First-principles data

When BaUO4 in P21/c is calculated with r2SCAN+rVV10, the volume is 16 Å³/atom.

Measurements on CsAgO (I4/m) find a volume of 27.01 Å³/atom (diffraction). When CsAgO in Cmcm, No. 63 is calculated with DFT-PBEsol, the volume is 29 Å³/atom.

We ran r2SCAN+D4 on disilyl telluride in Pmn2_1, No. 31 and found that its volume is 17 Å³/atom.

Experiment gives unstrained NbSiAs (P4/nmm) a volume of 16.04 Å³/atom (diffraction). We ran DFT-PBEsol on NbSiAs in P4/nmm (-1% biaxial strain in the (001) plane) and found that its volume is 16 Å³/atom.

We ran DFT-PBE on NiPtO3 in R-3, No. 148 and found that its volume is 11 Å³/atom.

In the lab, ScCuO2 (R-3m) shows a volume of 12.75 Å³/atom (diffraction). When rhombohedral ScCuO2 is calculated with DFT-PBEsol, the volume is 13 Å³/atom.

We ran r2SCAN+rVV10 on Tb2BeS4 in Pm, No. 6 and found that its volume is 23 Å³/atom.

As measured, Sr2FeMoO6 (I4/mmm) has a volume of 12.28 Å³/atom (diffraction). We ran DFT-PBE on tetragonal SFMO in I4/m, No. 87 and found that its volume is 13 Å³/atom.

When Fr2TaOF5 in P2_1/m, No. 11 is calculated with r2SCAN+rVV10, the volume is 20 Å³/atom.

We ran PBE+D3(BJ) on GaAlP2 in P3m1 (+1% uniaxial strain along [0001]) and found that its volume is 20 Å³/atom.

When CaAuSi in Imm2, No. 44 is calculated with DFT-PBE, the volume is 20 Å³/atom.

When TiTaIr2 in P4/mmm is calculated with PET-OMat-S (machine-learned potential), the volume is 16 Å³/atom.

When Fe7Sb in Im-3m, No. 229 is calculated with DFT (r2SCAN), the volume is 13 Å³/atom.

In experiments on CuAlS2 (I-42d), the volume is 18.57 Å³/atom (diffraction). We ran DFT (r2SCAN) on copper aluminum disulfide in P2_1/c, No. 14 and found that its volume is 17 Å³/atom.

We ran DFT-PBEsol on HfPdPb in F-43m and found that its volume is 21 Å³/atom.

We ran DFT (r2SCAN) on TbNiPdP2 in I-4m2, No. 119 and found that its volume is 15 Å³/atom.